| Crystal | Symmetry | Case | Functional | Remark | Result | measured |
|---|---|---|---|---|---|---|
| MgZn2O3 | I-4m2 | at 15 GPa | HSE06 | - | calculated band-gap energy 3.4 eV | MgZn2O3 (alloy, P63mc): band gap 3.99 eV (film, optical transmission) |
| IrO2 (110) contact to monolayer GeS | - | - | r2SCAN+rVV10 | the sheet didn't stay whole | unrelaxed work of separation W_sep 2.91 J m⁻²; equilibrium interlayer distance deq 1.34 Å; contact work function 5.98 eV; vacuum level shift on adding the 2D layer -1.24 eV | - |
| LiEuP3O9 | P-1 | - | r2SCAN | - | volume per atom 12 A^3/atom | - |
| Mg2SCl2 | P-3m1 | - | vdW-DF3-opt2 | - | ΔHf -1.9 eV per atom | - |
| CuIn3P2S2 | P-4m2 | - | HSE06 + SOC | - | Seebeck coefficient S of the undoped material at 600 K -653 uV/K; Seebeck coefficient S of the undoped material at 900 K -438 uV/K | - |
| HfTaFe2 | P4/mmm | - | r2SCAN | - | bulk elastic modulus 185 GPa | - |
| TaP3 | Imm2 | - | r2SCAN | - | perceptual lightness L* 70; CIE a* 2; b* value -6; C* 6 | - |
| MgNi3B | Pm-3m | - | r2SCAN | - | principal EFG component Vzz at the Mg site 0.00 ×10²¹ V/m²; principal EFG component Vzz at the Ni site 1.79 ×10²¹ V/m²; Ni quadrupolar asymmetry parameter ηQ 0.00; magnitude of CQ(Ni) 7.02 MHz; Ni NQR frequency ν_NQR (highest line) 3.51 MHz; principal EFG component Vzz at the B site 0.00 ×10²¹ V/m² | - |
| AgAuAl2Te4 | I-42m | - | r2SCAN+rVV10 and r2SCAN | - | stiffness coefficient c11 68.0 GPa; stiffness coefficient c12 48.5 GPa; stiffness coefficient c13 47.1 GPa; stiffness coefficient c33 71.7 GPa; stiffness coefficient c44 20.5 GPa; stiffness coefficient c66 25.4 GPa | - |
| NbW2GeSi5 | I4mm | - | r2SCAN | - | ΔHf -0.3 eV per atom | - |
| MgSiAs2 (100) [I-42d]/HfO2 (111) [Fm-3m] | - | - | r2SCAN+rVV10 | - | work per unit area to separate the interface into two free surfaces 1.05 J m⁻²; shortest film–substrate distance 1.63 Å; interfacial dipole shift 1.12 eV | - |
| barium metatantalate (BaTa2O6) | C2/m | - | r2SCAN | - | stiffness coefficient c44 43.1 GPa; stiffness coefficient c55 53.7 GPa; stiffness coefficient c66 45.4 GPa; stiffness coefficient c15 32.7 GPa; stiffness coefficient c25 19.4 GPa; stiffness coefficient c35 4.5 GPa | - |
| Ce4N2Se3 | C2/c | at 300 K | r2SCAN | - | lattice thermal conductivity along the a axis 2.2 W m-1 K-1; lattice thermal conductivity along the b axis 2.4 W m-1 K-1; LTC along the c-axis 2.2 W m-1 K-1 | - |
| Cs3K2AgCl6 | C2/m | - | r2SCAN+rVV10 shifted to the HSE06 gap | - | long-wavelength limit of the optical refractive index n∞ 1.63; optical permittivity ε_opt 2.67; refractive index at 589 nm 1.65; optical birefringence (λ → ∞) 0.005; birefringence Δn at 589 nm 0.005; Abbe value 46 | - |
| TaOs3 | Pm-3m | - | r2SCAN | - | magnetic moment 0.0 μ_B/atom | - |
| Ca8Pt2Si | Cm | - | r2SCAN | - | ΔHf -0.5 eV per atom | - |